NaI·2H<sub>2</sub>O (No. 2) by r2SCAN+rVV10 (remark: without LO-TO splitting) => top optical phonon 3635 cm⁻¹
TiAs (No. 194) by r2SCAN meta-GGA (remark: without LO-TO splitting) => top optical phonon 305 cm⁻¹
K<sub>2</sub>MoO<sub>4</sub> (No. 12) by r2SCAN meta-GGA (remark: without LO-TO splitting) => top optical phonon 910 cm⁻¹
Mo<sub>4</sub>Ir<sub>3</sub>Ni<sub>3</sub> (No. 156) by MACE-MPA-0 (machine-learned potential) (remark: without LO-TO splitting) => top optical phonon 220 cm⁻¹
orthorhombic perovskite CaIrO<sub>3</sub> by r2SCAN meta-GGA (remark: without LO-TO splitting) => top optical phonon 613 cm⁻¹ [experiment: CaIrO3 (Cmcm): highest zone-centre phonon 712 cm⁻¹ (powder, Raman spectroscopy)]
Pb<sub>3</sub>SnS<sub>2</sub>Se<sub>2</sub> (No. 65), at a pressure of 6 GPa by optPBE-vdW (remark: without LO-TO splitting) => top optical phonon 236 cm⁻¹
In<sub>3</sub>SbP<sub>3</sub>As (No. 38) by GGA-PBEsol (remark: without LO-TO splitting) => top optical phonon 340 cm⁻¹
MgCu2Zn2O5 (R3m), on the lattice of MgCd2Zn2O5 by r2SCAN meta-GGA (remark: without LO-TO splitting) => top optical phonon 479 cm⁻¹
Cd<sub>3</sub>Zn<sub>3</sub>Se<sub>5</sub>Te (No. 156) by PET-MAD-S 1.6 (machine-learned potential) (remark: without LO-TO splitting) => top optical phonon 235 cm⁻¹
ZrTiCo2Cu2In2 (P-4m2), +1.6% biaxial strain in the (110) plane by PET-MAD-S 1.6 (machine-learned potential) (remark: without LO-TO splitting) => top optical phonon 234 cm⁻¹
TiNb<sub>2</sub>WC<sub>4</sub> (No. 160) by GGA-PBEsol (remark: without LO-TO splitting) => top optical phonon 678 cm⁻¹
Al<sub>2</sub>SiTe (No. 122), +0.75% shear deformation between [001] and [100] by PBE0 (remark: without LO-TO splitting) => top optical phonon 477 cm⁻¹